Computed values

In experiments on SnO (P4/nmm), the band gap is 0.7 eV (indirect, approximate). At the HSE06 hybrid DFT level, SnO (Cmce) shows a computed band gap of 2.09 eV.

In the lab, Ga0.75In0.25Sb (alloy, F-43m) shows a band gap of 0.5 eV (polycrystal, 300 K, electrical and optical). At the r2SCANh level, InGa3Sb4 (P-43m) shows a computed band gap of 0.68 eV.

According to r2SCAN+U, tetragonal Fe2AsF3 (I-4m2) has a computed band gap of 1.17 eV.

According to HSE06 hybrid DFT, CsGa3 (I-4m2) has a computed band gap of 0.47 eV.

At the DFT (PBE) level, the (010) face of monoclinic ordered Sc0.5In0.5N (C2/m) (thickness t = 8.1 Å) shows a computed band gap of 0.00 eV.

According to r2SCAN meta-GGA, Ti2HfCN2 (I4/mmm) has a computed band gap of 0.00 eV.

When YTaO4 (P2/c) is measured, the optical gap is 5.1 eV (at an unstated temperature, from absorption and luminescence, on a powder). At the PBE0@PBE level, tetragonal yttrium tantalum oxide YTaO4 (P-4m2) shows a computed band gap of 5.06 eV.

As measured, HfO2 (amorphous) has a band gap of 5.7 eV (electron energy loss spectroscopy). At the HSE06@PBE level, rutile HfO2 shows a computed band gap of 5.80 eV.

At the r2SCAN meta-GGA level, cubic lithium europium fluoride LiEuF3 (Pm-3m) shows a computed band gap of 1.11 eV.

At the r2SCAN+rVV10 level, hexagonal Al3BC3 (P6_3/mmc) shows a computed band gap of 2.11 eV.

According to r2SCAN meta-GGA, orthorhombic EuRhIr intermetallic (Imma) has a computed band gap of 0.00 eV.

At the r2SCAN meta-GGA level, cubic barium lutetium bismuth oxide Ba2LuBiO6 (Fm-3m) shows a computed band gap of 2.32 eV.

At the HSE06 hybrid DFT level, MgBe2As2 (P-3m1) shows a computed band gap of 0.98 eV.

At the HSE06 hybrid DFT level, hexagonal potassium selenide KSe (P-62m) shows a computed band gap of 1.71 eV.

At the PBE0 level, orthorhombic yttrium scandium indium nitride YSc2InN4 (Cmmm) shows a computed band gap of 2.54 eV.

According to HSE03, rhombohedral ordered Sc0.5Ga0.5N (R-3m) has a computed band gap of 2.41 eV.